Calculated properties

| Crystal | Symmetry | Case | experiment | Theory | Computed minimum vertical band gap [eV] |
|---|---|---|---|---|---|
| 3C-silicon carbide | - | -3% [001] uniaxial strain, lateral dimensions fixed | unstrained SiC (cubic, F-43m): smallest direct gap = 6.0 eV (300 K) | GFN1-xTB (tight binding) | 3.856 |
| cubic boron nitride | - | - | BN (hexagonal (layered), P63/mmc): smallest direct gap = 6.42 eV (film, 300 K, photocurrent excitation spectroscopy) | HSEsol | 10.49 |
| aluminum indium gallium oxide Al2InGaO6 | R3, rhombohedral | ε_biax = +2% in the (0001) plane | - | GGA-PBE | 2.677 |
| Ca4P2O | I4/mmm, tetragonal | applied [001]–[110] shear of +3.38% | - | HSE06@PBE | 2.477 |
| wurtzite GaN | P63mc | at 12 GPa | GaN (P63mc) at ambient pressure: band gap = 3.34 eV | HSE06@PBE | 3.657 |
| Ga3AlB2N6 | Cm, monoclinic | - | - | GGA-PBEsol | 2.760 |
| ordered Cd0.75Zn0.25Te | Cm, monoclinic | - | - | HSE06@PBE | 1.445 |
| calcium hafnium tin oxide Ca2HfSnO6 | C2/m, monoclinic | fixed Sr2HfSnO6 cell | - | vdW-DF-cx | 3.208 |
| 2H-CuYO2 | P63/mmc | - | - | WC | 2.676 |
| PbF2 (lead fluoride) | Fm-3m, cubic | biaxially strained by +3% in the (111) plane, cell otherwise fixed | unstrained PbF2 (CaF2 type, Fm-3m): band gap = 5.0 eV (approximate) | HSE06@PBE | 5.896 |
| zinc-blende cadmium telluride | - | ε_biax = +1% in the (001) plane | unstrained CdTe (F-43m): band gap = 1.49 eV (300 K) | GW (G0W0@PBEsol) | 1.252 |
| Li3As (lithium arsenide) | P63/mmc, hexagonal | - | - | PBEsol+D3(BJ) | 2.033 |